Simulation summary

Formula & Symmetry & Method & Volume [Å³ per atom] & experiment \\
\hline
WSiC$_{2}$ & P6$_{3}$mc & PET-OMAD-S (machine-learned potential) & 11.5 & - \\
LaSCl & P4/nmm & optB88-vdW & 24.2 & LaSCl (Pbcm): volume 28.01 Å³/atom (diffraction) \\
BN & Fmm2 & DFT (LDA) & 8.6 & BN (F-43m): volume 5.91 Å³/atom (diffraction) \\
YMnTl & P$\bar{6}$2m & DFT (r2SCAN) & 23.8 & - \\
Sc2OsIn & Fm-3m & DFT (LDA) & 17.8 & - \\
wolframite InTaO4 & P2/c & r²SCAN+rVV10 & 12.0 & volume 11.98 Å³/atom (diffraction) \\
HfGeO$_{4}$ & Cmmm & MS2 & 11.0 & HfGeO4 (I41/a): volume 10.34 Å³/atom (diffraction) \\
Nb$_{2}$C & P$\bar{3}$m1 & DFT (LDA) & 13.6 & - \\